Simulation summary

Formula	Symmetry	experiment	Method	Remark	Result
Na5LiB2P4	P-1	-	r2SCAN+rVV10	-	ΔH_f -0.46 eV atom⁻¹
GeI2	Pnma	-	r2SCAN+D4	-	crystallographic density D_x 4.75 g/cc; E_compound − E_competing phases 39 meV per atom
TlH3 (thallium hydride)	Pm-3m	-	LDA	-	volume per atom 14.5 Å3/atom
Ba2CdO2F2	I4/mmm	-	r2SCAN+rVV10	-	crystallographic density D_x 5.93 g/cc; E_compound − E_competing phases 84 meV per atom; cohesive energy of the solid 4.83 eV atom⁻¹
L12 TiPd3	-	-	PBEsol	doubtful	mean density of states in a window of roughly ±0.2 eV centred on E_F 0.323 states/eV per atom
NaBaGaH6	F-43m	-	r2SCAN	-	ΔH_f -0.27 eV atom⁻¹
fcc Zr	-	Zr (hcp, P63/mmc): bulk modulus = 94.9 GPa	r2SCAN	-	compression modulus 89 GPa
intermetallic Ni2Ru	Immm	-	PBE	-	crystallographic density D_x 10.15 g/cc; E_compound − E_competing phases 114 meV per atom; cohesive energy of the solid 5.31 eV atom⁻¹; N(E_F) 1.59 per eV per atom
Cs2KLaF6 (cesium potassium lanthanum fluoride)	Fm-3m	-	r2SCAN	without LO-TO splitting	highest optical phonon frequency at Γ 468 cm-1
RaHfS3 (radium hafnium sulfide)	I4/mcm	-	r2SCAN+rVV10	-	ε(0) 53.3
V2O5	I41	V2O5 (Pmmn): volume = 12.65 Å³/atom (diffraction)	r2SCAN	-	volume per atom 23.4 Å3/atom
NbVN2 (niobium vanadium nitride)	P-6m2	-	r2SCAN	-	mean density of states in a window of roughly ±0.2 eV centred on E_F 0.114 states/eV per atom
RbNiBr3 (rubidium nickel bromide)	P63/mmc	-	r2SCAN+rVV10	-	maximum on-site magnetic moment 1.53 μB; magnetization 0.00 T; min(E_non-FM) − E_FM -14 meV per magnetic atom
GaAl7	R-3m	-	LDA	-	DOS at the Fermi level 0.426 states/eV per atom
Cs2LiGaF6 (cesium lithium gallium fluoride)	P-3m1	-	HSE06	-	theoretical E_gap 8.81 eV
NiMnS2	P-3m1	-	r2SCAN	-	maximum on-site magnetic moment 4.16 μB; magnetization 0.57 T; min(E_non-FM) − E_FM 44 meV per magnetic atom